Calculated properties

orthorhombic Ag<sub>2</sub>TiZn<sub>4</sub> (space group Cmmm, #65) by DFT (r2SCAN) -> μ_Ti 0.83 Bohr magnetons
rhombohedral CrMn<sub>3</sub>Na<sub>4</sub>Se<sub>8</sub> (space group R-3m, #166) by DFT (r2SCAN) -> μ_Mn 4.01 Bohr magnetons, μ_Cr 2.94 Bohr magnetons
NpO2(SO4) (space group P21/c) by r2SCAN+U -> μ_Np 0.78 Bohr magnetons
hexagonal C<sub>2</sub>Cr<sub>4</sub>GeSi (space group P-6m2, #187) by DFT (r2SCAN) -> μ_Ge -0.11 Bohr magnetons, μ_Si 0.07 Bohr magnetons, μ_C -0.06 Bohr magnetons
tetragonal Co<sub>2</sub>GeMn (space group P4/mmm, #123) by DFT (r2SCAN) -> μ_Co 1.05 Bohr magnetons, μ_Mn 3.17 Bohr magnetons, μ_Ge -0.06 Bohr magnetons; vs expt.: Co2GeMn (Fm-3m): ordered moment = 3.61 μB (for Mn, spin moment, neutron scattering); Co2GeMn (Fm-3m): ordered moment = 0.93 μB (for Co, XMCD)
KNiGa2(PO4)3·2H2O (space group C2/c) by r2SCAN+U -> μ_Ni 1.73 Bohr magnetons
orthorhombic PdPt<sub>5</sub>Rh<sub>6</sub> (space group Immm, #71) by DFT (r2SCAN) -> μ_Pd 0.17 Bohr magnetons
orthorhombic Co<sub>2</sub>MnNi<sub>5</sub> (space group Fmm2, #42) by DFT (r2SCAN) -> μ_Mn 3.52 Bohr magnetons, μ_Co 2.03 Bohr magnetons
orthorhombic Ni<sub>6</sub>Pt<sub>5</sub>Rh (space group Immm, #71) by DFT (r2SCAN) -> μ_Rh 0.93 Bohr magnetons
tetragonal FeMg<sub>3</sub>Y<sub>4</sub> (space group P4/mmm, #123) by DFT (r2SCAN) -> μ_Fe 2.98 Bohr magnetons
NH4Fe(HCO2)Cl2 (space group C2/c) by r2SCAN+U+rVV10 -> μ_Fe 3.44 Bohr magnetons, μ_Cl 0.06 Bohr magnetons
Rb3CuBr5 (space group I422) by r2SCAN+U+rVV10 -> μ_Cu 0.51 Bohr magnetons